DFT results

Formula	Symmetry	Case	experimental value	Theory	Remark	Result
ScNb3P6O24	No. 146	conduction electrons	-	HSE06 + SOC	The electrons are so heavy that they may hop rather than move in bands, which the calculation assumes	highest power factor over relaxation time (300 K) 6.3 ×10¹⁰ W/(m K² s); highest power factor over relaxation time (600 K) 6.2 ×10¹⁰ W/(m K² s); highest power factor over relaxation time (900 K) 5.6 ×10¹⁰ W/(m K² s)
Ca4Mg3Zn2	C2/m	-	-	DFT (r2SCAN)	-	unscreened plasma energy of free electrons 3.81 eV; least unscreened plasma energy over polarisations 2.98 eV; lowest plasmon 10.16 eV; plasmonic quality −ε1/ε2 at 633 nm 1.4; sunlight absorbed by an opaque piece 24 %; daylight through a 10 nm film 42 %
Ce2Te4O11	C2/c	-	volume = 15.55 Å³/atom (diffraction)	r²SCAN+U	-	volume 15.8 Å³ per atom
ZrBaN2	No. 129	-	-	DFT (r2SCAN)	-	nearest neighbours (Zr–N) 1.99 Å; nearest neighbours (Ba–N) 2.75 Å